Calculated properties

Formula & Space group & System & Method & Remark & Result & experiment \\
\hline
rhombohedral Sn$_{3}$PS$_{4}$F$_{3}$ & R3 & - & r2SCAN & signs depend on the cell's orientation & electro-optic tensor element r$_{51}$ -7.90 pm/V; electro-optic tensor element r$_{13}$ -5.02 pm/V; electro-optic tensor element r$_{11}$ 2.41 pm/V; electro-optic tensor element r$_{22}$ -2.31 pm/V; electro-optic tensor element r$_{33}$ -1.11 pm/V; electro-optic tensor element r$_{41}$ 0.82 pm/V & - \\
cubic Nb$_{2}$MoAl intermetallic & Fm-3m & - & SOGGA11 & - & density of states N(E) averaged over approximately E$_{F}$ ± 0.2 eV 1.093 states/eV per atom; Fermi-surface average of v$_{F}$ 2.955 10⁵ m/s; elastic tensor component C$_{11}$ 148.0 GPa; elastic tensor component C$_{12}$ 174.1 GPa; elastic tensor component C$_{44}$ 41.25 GPa & - \\
tetragonal silver aluminum tin selenide (AgAlSnSe$_{4}$) & I-4 & electron transport & r2SCAN+SOC & - & maximum power factor per unit relaxation time (PF/τ) for Seebeck magnitudes ≥ 100 μV/K at 300 K 1.9 ×10¹⁰ W/(m K² s); maximum power factor per unit relaxation time (PF/τ) for Seebeck magnitudes ≥ 100 μV/K at 600 K 7.9 ×10¹⁰ W/(m K² s) & - \\
tetragonal HfTiAg$_{2}$ intermetallic & P4mm & superlattice with a 1 + 1 repeat & LDA & doubtful: the average over energy may be far from the value at the Fermi level itself, and can even change the other way & density of states N(E) averaged over approximately E$_{F}$ ± 0.4 eV 0.565 states/eV per atom & - \\
monoclinic Na$_{3}$In$_{2}$(PO$_{4}$)$_{3}$(100) surface & C2/c & O-terminated, with O and Na$_{3}$P beneath, from the bulk band edges & r2SCAN & - & valence band maximum below the vacuum level 7.56 eV & - \\
monoclinic Mg$_{4}$CdHgSn$_{2}$Se$_{8}$ & Pm & - & PBEsol & - & effective mass of electrons 0.17 mₑ & - \\
alpha-BeSO$_{4}$ & - & - & r2SCANh & - & ΔH$_{f}$ -2.00 eV atom⁻¹ & formation enthalpy = -1200.8 kJ/mol (tetragonal, 298 K) \\
tetragonal CuBS$_{2}$ & I-42d & under biaxial strain of +2.25% in the (100) plane, other dimensions fixed & WC & - & computed energy gap 1.76 eV & unstrained CuBS2 (I-42d): band gap = 3.61 eV (powder, UV-Vis diffuse reflectance) \\